| Compound | Space group | Case | Method | Remark | Cell volume per atom [Å^3/atom] | experiment |
|---|---|---|---|---|---|---|
| B<sub>2</sub>CoIr<sub>2</sub>Sc | Cccm, orthorhombic | - | HSE | - | 11.9 | - |
| AsBiGe<sub>2</sub>P<sub>2</sub>Sn<sub>2</sub>Zn<sub>2</sub> | P1, triclinic | 2/2 superlattice | PET-MAD-S 1.6 (machine-learned potential) | - | 23.3 | - |
| As<sub>4</sub>Ba<sub>2</sub>Mg<sub>2</sub>U | C2/m, monoclinic | - | r²SCAN+rVV10 | - | 27.5 | - |
| Al<sub>5</sub>As<sub>3</sub>InP<sub>3</sub> | P3m1, trigonal | under 1.5 GPa | GFN1-xTB (tight binding) | - | 21.9 | - |
| TlAg2RhCl8 | P2/m | - | r²SCAN+rVV10 | - | 23.4 | - |
| BFe<sub>2</sub>NS<sub>2</sub> | Pma2, orthorhombic | - | GGA-PBEsol | - | 14.4 | - |
| hexagonal Na3Sb | P63/mmc | - | DFT-LDA | - | 27.2 | volume 29.48 Å³/atom (diffraction) |
| ordered ZnZr<sub>0.5</sub>Ti<sub>0.5</sub> | P4mm, tetragonal | - | r²SCAN | - | 17.0 | - |
| C<sub>2</sub>MoN<sub>4</sub>RuTa<sub>4</sub> | Cm, monoclinic | +1% isotropic strain within the (001) plane | MACE-MPA-0 (machine-learned potential) | doubtful: it relaxed to a cell whose proportions differ from the given one's by over 8% | 11.3 | - |
| Fr<sub>2</sub>Rb<sub>2</sub>Se | R-3m, rhombohedral | - | GGA-PBEsol | - | 66.2 | - |
| AuCs<sub>5</sub>O<sub>2</sub>Te | P4/mmm, tetragonal | - | GGA-PBEsol | - | 37.4 | - |
| BiCu<sub>2</sub>O<sub>2</sub>Se<sub>2</sub>Y | Cmm2, orthorhombic | under 15 GPa | GGA-PBEsol | - | 14.4 | - |
| ordered InFeS<sub>0.5</sub>Te<sub>1.5</sub> | P3m1, trigonal | - | rev-vdW-DF2 | - | 28.4 | - |
| In<sub>2</sub>La<sub>2</sub>Sn | C2/m, monoclinic | - | r²SCAN | - | 30.9 | - |
| CdCu<sub>2</sub>HfSe<sub>4</sub> | I-42m, tetragonal | [001] axis strained uniaxially by +1% | HSE | - | 24.8 | - |
| PPdSr | I4<sub>1</sub>md, tetragonal | - | r²SCAN | - | 21.7 | - |
| GeO<sub>6</sub>Sn<sub>2</sub>Sr | Imm2, orthorhombic | - | HSE | - | 13.3 | - |
| La<sub>4</sub>O<sub>2</sub>Sn<sub>3</sub>Sr<sub>2</sub> | I4/mmm, tetragonal | - | r²SCAN | - | 30.1 | - |
| Au<sub>2</sub>Hf<sub>3</sub> | I4/mmm, tetragonal | - | r²SCAN | - | 20.0 | - |
| CuGaS<sub>2</sub> | I4/mcm, tetragonal | - | r²SCAN | - | 17.7 | CuGaS2 (I-42d): volume 18.72 Å³/atom (diffraction) |
| Ni<sub>2</sub>Pt<sub>3</sub> | P-1, triclinic | - | r²SCAN | - | 13.7 | - |
| NpPt | Cmcm, orthorhombic | +3% isotropic strain within the (001) plane | r²SCAN | - | 23.7 | - |
| Br<sub>4</sub>FeNa<sub>2</sub> | Cmmm, orthorhombic | - | SevenNet-0 (machine-learned potential) | - | 29.0 | - |
| AuBa<sub>2</sub>P | R-3m, rhombohedral | - | MACE-MPA-0 (machine-learned potential) | - | 37.6 | - |
| Co<sub>6</sub>Mo<sub>7</sub> | R-3m, rhombohedral | [1-100] axis strained uniaxially by +4.5% | CHGNet 0.3.0 (machine-learned potential) | - | 13.4 | - |
| Hf3PtS8 | P2/m | - | rVV10 | - | 22.0 | - |
| Ca<sub>3</sub>O<sub>4</sub>Zn | P4/mmm, tetragonal | - | r²SCANh | - | 12.8 | - |
| CLa<sub>32</sub>Te<sub>23</sub> | I-4, tetragonal | non-spin-polarized | r²SCAN+rVV10 | - | 31.2 | - |
| Sc3Sb2Se | Immm | - | optB88-vdW | - | 24.0 | - |
| CsNiSe<sub>3</sub>U | Cmcm, orthorhombic | - | r²SCAN+rVV10 | - | 28.2 | - |
| BaBr<sub>6</sub>Cs<sub>5</sub> | C2/m, monoclinic | - | r²SCAN+rVV10 | - | 45.2 | - |
| TaNiSi3 | P2/m | - | MACE-MPA-0 (machine-learned potential) | doubtful: it relaxed to a cell whose proportions differ from the given one's by over 8% | 14.2 | - |